Simulation summary

VIr2Si (P4/mmm) was studied in r²SCAN, where its relative change in magnetic moment per unit volumetric strain, (dM/M)/(dV/V) equals 2.63 and its K equals 256 GPa.
Within PET-OMat-S (machine-learned potential), a neutral zinc monovacancy (VZn) (site 1 of 5) in Zn5MgS2Se4 (Cm) (relative to the pure elements, supercell of 24 atoms) is found to have an E_form of 3.40 eV.
Sulfur at the fluorine position (SF) in frankdicksonite (BaF2) was studied in r2SCAN with HSE06 band edges (remark: further charges may be stable), where its (0/-) CTL above the VBM equals 4.73 eV and its (0/-) CTL below the CBM equals 4.04 eV.
Within r²SCAN, PdRhYGe2 (I-4m2) (remark: metallic, and in good metals electrons carry most of the heat) is found to have an electronic thermal conductivity LσT at room temperature (Wiedemann–Franz) of 22 W/m-K, a ratio of bulk modulus to shear modulus of 2.87, a v_l of 4.84 km s⁻¹, a shear wave velocity of 2.36 km s⁻¹, a mean sound velocity v_m of 2.65 km s⁻¹, a Debye temperature θ_D of 303 K and a κ_min of 0.78 W/m-K.
Within r2SCAN+rVV10, Y4BBr6 (C2/c) is found to have an electronic DOS at the Fermi energy of 0.30 per eV per atom.
Within r2SCAN+rVV10, BaAs2S4 (P21/c) is found to have an electron m* (∥ b) of 0.93 m_e, an electron effective mass perpendicular to the bc plane of 1.1 m_e and a m_e*[001] of 2.8 m_e.
Within LDA, Pd2Zr2Ca (I4/mmm) is found to have a ΔH_f of -0.42 eV/atom.
AlGaAgZr (Pmmm) was studied in r²SCAN, where its electric field gradient (EFG) V_zz at zirconium nuclei equals -0.86 ×10²¹ V/m², its Zr quadrupolar asymmetry parameter η_Q equals 0.68, its magnitude of the Zr quadrupole coupling constant equals 3.67 MHz, its maximum zirconium nuclear quadrupole resonance (NQR) frequency equals 1.02 MHz, its electric field gradient (EFG) V_zz at silver nuclei equals 6.54 ×10²¹ V/m² and its Ag quadrupolar asymmetry parameter η_Q equals 0.44.
Within r²SCAN, Al9Rh2Ca (P6/mmm) is found to have an average volume of calcium atoms by Bader partitioning of 16.6 Å³, an average volume of rhodium atoms by Bader partitioning of 38.6 Å³ and an average volume of aluminum atoms by Bader partitioning of 14.1 Å³.
rhombohedral YOF (at T = 300 K) was studied in r²SCAN, where its median MFP of heat-carrying phonons equals 20 nm, its median group speed of heat-conducting phonon modes equals 3.5 km s⁻¹ and its median phonon lifetime (heat-carrying modes) equals 5.5 ps.
Within r²SCAN, ZnAg4Mg2Y (R-3m) is found to have a ΔH_f of -0.17 eV/atom.
Within HSE06+SOC, Al0.625Ga0.375N/AlN on GaN(0001) (remark: this method failed a lab check: barrier for holes) is found to have a VBO (Al0.625Ga0.375N relative to AlN) of 0.152 eV.
The (0 0 1) surface of RhNb (P2/m) (18.0 Å thick) was studied in LDA, where its density of states within about 0.2 eV of the Fermi energy equals 1.031 states/eV per atom.
Chevrel-phase Mo3S4 (-1.5% strain applied along the [1-100] axis) was studied in r²SCAN, where its strain energy equals 1.116 meV/atom and its uniaxial stress (tension positive) equals -1.162 GPa.
Ac2KI7 (Cmmm) was studied in r2SCAN+rVV10, where its electric field gradient (EFG) V_zz at potassium nuclei equals 0.36 ×10²¹ V/m², its K quadrupolar asymmetry parameter η_Q equals 0.80, its magnitude of the K quadrupole coupling constant equals 0.531 MHz, its maximum potassium nuclear quadrupole resonance (NQR) frequency equals 0.293 MHz, its electric field gradient (EFG) V_zz at actinium nuclei equals 7.80 ×10²¹ V/m² and its Ac quadrupolar asymmetry parameter η_Q equals 0.76.
Within GGA-PBEsol, CrCu2SiSe4 (Pmn2_1) is found to have a calculated E_gap of 0.00 eV.
Ag2CdGeTe2Se2 (C2) (+0.75% biaxial strain in the (100) plane) was studied in PET-OMAD-S (machine-learned potential), where its min. optical phonon freq. at Γ (imag. as negative) equals 26.66 cm⁻¹.
InY3S (Cmcm) was studied in r2SCAN+rVV10, where its elastic stiffness constant C11 equals 114 GPa, its elastic stiffness constant C12 equals 54.0 GPa, its elastic stiffness constant C13 equals 42.0 GPa, its elastic stiffness constant C22 equals 96.9 GPa, its elastic stiffness constant C23 equals 46.0 GPa and its elastic stiffness constant C33 equals 147 GPa.
Rb3CsBr3I (Amm2) was studied in GGA-PBEsol, where its ε_∞ (isotropic average) equals 2.680 and its mean long-wavelength refractive index equals 1.637.
Within r²SCAN, Mg12In5Ga2 (C2/m) is found to have an average volume of magnesium atoms by Bader partitioning of 10.2 Å³, an average volume of indium atoms by Bader partitioning of 42.0 Å³ and an average volume of gallium atoms by Bader partitioning of 46.4 Å³.
Within r²SCAN, Au2Ag5Ge (Pbam) is found to have a mean imaginary part of the interband dielectric function from 800 to 2500 nm of 49.
CaAgAu2Ga2 (P-3m1) was studied in r²SCAN, where its Re ε_r at 633 nm wavelength equals -7.7 and its absorptive part ε_2 of the complex permittivity for 633 nm light equals 15.
NiHoSi2 (Cmcm) was studied in r²SCAN, where its bulk modulus B equals 135 GPa.
Within GGA-PBEsol, Cs3F2Br (P-3m1) is found to have a bulk modulus B of 20 GPa.
UCa4K2Si4O16 (P-1) was studied in r²SCAN, where its highest infrared-active longitudinal optical mode frequency equals 1099 cm⁻¹.
As measured, Sr2Fe2O5 (Ima2) has a highest zone-centre phonon of 660 cm⁻¹ (Raman). Sr2Fe2O5 (Ima2) was studied in r2SCAN+U (remark: without LO-TO splitting), where its top zone-centre optical mode equals 696 cm⁻¹.
C8H24Ge4MnN2S10 (I-4) was studied in r2SCAN+rVV10, where its avg. Bader charge (N) equals -1.08 e, its avg. Bader charge (H) equals 0.08 e, its avg. Bader charge (Mn) equals 1.24 e, its avg. Bader charge (Ge) equals 1.42 e, its avg. Bader charge (C) equals 0.23 e and its avg. Bader charge (S) equals -0.85 e.
TiMgBiO5 (P2_1/c) was studied in r²SCAN, where its ΔH_f equals -2.31 eV/atom.
Within HSE06, the (10-10) surface of Ni5Cr (P-62m) (7.4 Å thick) (remark: doubtful: it includes the strain energy of another functional's geometry) is found to have a γ_surf of 1.56 J/m2.
In experiments on EuO3H3 (P63/m), the refractive index is 1.735 (at 589 nm). Within r2SCAN shifted to the HSE06 gap, EuO3H3 (P6_3/m) is found to have a n(E ⊥ c) at 589 nm of 1.78 and a refractive index n_c at 589 nm of 1.89.
Within r²SCAN, VTiLa2S6 (P2_1/c) is found to have a net magnetization of 0.00 μ_B/atom.
InNaTeS (Cc) was studied in r2SCAN+rVV10 shifted to the HSE06 gap, where its long-wavelength refractive index equals 2.36, its ε_∞ equals 5.57, its n(589 nm) equals 2.57, its double refraction at long wavelengths equals 0.201, its birefringence (λ = 589 nm) equals 0.225 and its E_onset (direct absorption, α = 1/μm) equals 2.55 eV.